Simulation summary

At the r2SCAN shifted to the HSE06 gap level, alpha-Ge3N4 shows a static refractive index n(0) of 2.09, an optical permittivity ε_opt of 4.37, a refractive index at a wavelength of 589 nm of 2.14, an optical birefringence (λ → ∞) of 0.007, a refractive-index anisotropy at 589 nm of 0.008 and an Abbe coefficient of 35. Experiment gives Ge3N4 (Fd-3m) a refractive index of 2.4 (Brillouin scattering combined with laser ultrasonics).

At the hybrid DFT (HSE06) level, CuSrGe3 [I4mm, No. 107] shows a density of states within about 0.2 eV of the Fermi energy of 0.192 states/eV per atom.

At the r2SCAN+rVV10 level, α-Ga(111)/hexagonal Ta2GaC(0001) shows a work of separation of 3.63 J m⁻², a minimum distance across the interface d_min of 2.66 Å and a ΔΦ (Ga relative to Ta2GaC) of -0.58 eV.

According to hybrid DFT (HSE06), Ga3Pb3Ge2SbO14 [P321, No. 150] has a calculated Eg of 3.9 eV.

According to r2SCAN+rVV10, Bi2Ca6AsP [P2_1/c, No. 14] has an average on-site force constant of Ca of 68 N/m, an average on-site force constant of Bi of 60 N/m, an average on-site force constant of As of 114 N/m and an average on-site force constant of P of 116 N/m.

According to r2SCAN+rVV10 with HSE06 band edges, Li_{Cd} in AlCdCuTe3 [Cm, No. 8] (under the most favorable growth conditions for the defect) has a formation energy with the Fermi level at midgap of -0.19 eV.

According to DFT (r2SCAN), Al9Ni2Ba [P6/mmm, No. 191] has an intrinsic resistivity at 300 K of 25 μΩ-cm.

At the DFT (r2SCAN) level, YAg6O8Cl [Fm-3m] shows an E_form of -0.8 eV per atom.